DFT results

Within DFT (PBEsol), CdIn2SnO6 [No. 146] (uniaxially strained by +1.5% along [1-100]) is found to have a minimum optical phonon frequency ω_min at the Γ point (imaginary modes negative) of 100.1 1/cm. Cd5BeS5Se [No. 8] was studied in PET-OMat-S+D3(BJ) (machine-learned potential), where its minimum optical phonon frequency ω_min at the Γ point (imaginary modes negative) equals 37.01 1/cm. ZrVNi2Si4 [No. 99] was studied in PET-OMat-S (machine-learned potential), where its minimum optical phonon frequency ω_min at the Γ point (imaginary modes negative) equals 148.0 1/cm. ordered Sr0.5Ba0.5O2 [No. 5] (at the lattice parameters of SrCaO4) was studied in DFT (r2SCAN), where its minimum optical phonon frequency ω_min at the Γ point (imaginary modes negative) equals 35.33 1/cm, its average high-frequency dielectric constant equals 3.507 and its n_avg (long-wavelength limit, mean over directions) equals 1.873. SrYAl4 [No. 216] (+1% equibiaxial strain in (110)) was studied in PET-OMAD-S (machine-learned potential), where its minimum optical phonon frequency ω_min at the Γ point (imaginary modes negative) equals 125.9 1/cm. Within r2SCAN+D3(BJ), AsOF [No. 2] (under 8 GPa pressure) is found to have a minimum optical phonon frequency ω_min at the Γ point (imaginary modes negative) of -240.2 1/cm. Sb4AlNAs4 [No. 82] (uniaxially strained by -0.5% along [110]) was studied in DFT (r2SCAN), where its minimum optical phonon frequency ω_min at the Γ point (imaginary modes negative) equals 58.58 1/cm. Within SevenNet-0 (machine-learned potential), Cu3Au-type ZnPt3 (at the lattice parameters of CoPt3) is found to have a minimum optical phonon frequency ω_min at the Γ point (imaginary modes negative) of 93.87 1/cm. Within DFT (PBEsol), stannite-type Cu2ZnGeTe4 is found to have a minimum optical phonon frequency ω_min at the Γ point (imaginary modes negative) of 51.28 1/cm, a mean κ_lat (T = 300 K) of 10.53 W/m-K, an in-plane (⊥ c) lattice thermal conductivity at 300 K of 11.03 W/m-K, a κL along the c axis at 300 K of 9.550 W/m-K and a mean phonon thermal conductivity κph at 300 K, excluding phonon-isotope scattering of 10.83 W/m-K. Measurements on it find a thermal conductivity of 3.8 W/(m K) (295 K, less the electrons' part, room-temperature lattice conductivity). HfGe2 [No. 63] (uniaxially strained by -2% along [001]) was studied in DFT (PBEsol), where its minimum optical phonon frequency ω_min at the Γ point (imaginary modes negative) equals 77.78 1/cm. Within DFT (PBEsol), LiAuF2 [No. 166] is found to have a minimum optical phonon frequency ω_min at the Γ point (imaginary modes negative) of 120.6 1/cm. Zn4SeSPo2 [I-4] was studied in DFT (r2SCAN), where its minimum optical phonon frequency ω_min at the Γ point (imaginary modes negative) equals 52.37 1/cm. Within PET-OMat-S+D3(BJ) (machine-learned potential), Li2CdGeSe2Te2 [Fmm2] (-1% biaxial strain in the (010) plane) is found to have a minimum optical phonon frequency ω_min at the Γ point (imaginary modes negative) of 35.40 1/cm. WSSe [No. 156] was studied in GFN1-xTB (tight binding) (remark: doubtful: it relaxed to a cell whose proportions differ from the given one's by over 8%), where its minimum optical phonon frequency ω_min at the Γ point (imaginary modes negative) equals 15.53 1/cm. Within DFT (PBEsol), PbGe4SeTe4 [No. 139] is found to have a minimum optical phonon frequency ω_min at the Γ point (imaginary modes negative) of -84.90 1/cm. ZnV2O6 [No. 38] was studied in PBEsol+U, where its minimum optical phonon frequency ω_min at the Γ point (imaginary modes negative) equals 48.13 1/cm.